formula; symmetry; system; method; volume per atom [Å^3/atom]; expt.
Ra2SH2; I4/mmm; -; PET-MAD-S 1.6 (machine-learned potential); 25.5; -
pyrite-type GeN2; -; -; rev-vdW-DF2; 8.9; -
NiAm6Si2S14; P3; -; r2SCAN; 21.6; -
ordered Co2AlSi1.5Ge0.5; Cm; external pressure of 5 GPa; PBEsol; 12.0; -
Li2SrPbBr6; R3; -; r²SCAN+rVV10; 28.8; -
C11H12OS2; P-1; -; r²SCAN+rVV10; 9.6; -
Gd4BiSbO4; P4/mmm; -; MACE-MPA-0 (machine-learned potential); 20.8; -
InGaAlAs3; C2221; -; PBEsol; 24.4; -
Cs3Pr2NdSe6; C2/m; -; r²SCAN+rVV10; 34.5; -
ZrSi2-type TiGe2; -; -; r2SCAN; 16.1; TiGe2 (Fddd): volume = 15.97 Å³/atom (diffraction)
Sc3In3SnSe8; R-3m; external pressure of 2 GPa; r2SCAN; 25.6; -
C9H15CoNO7P2; Cc; -; r²SCAN+rVV10; 8.9; -
GaOsO4; I41md; -; r2SCAN; 10.4; -
CaHg2Zn2Se5; I-4m2; -; PET-OMAD-S (machine-learned potential); 27.0; -
SrBe2N2; I4/mcm; -; r²SCAN+rVV10; 11.8; volume = 11.93 Å³/atom (diffraction)
C28H28CuN14; P-1; -; r²SCAN+rVV10; 9.3; -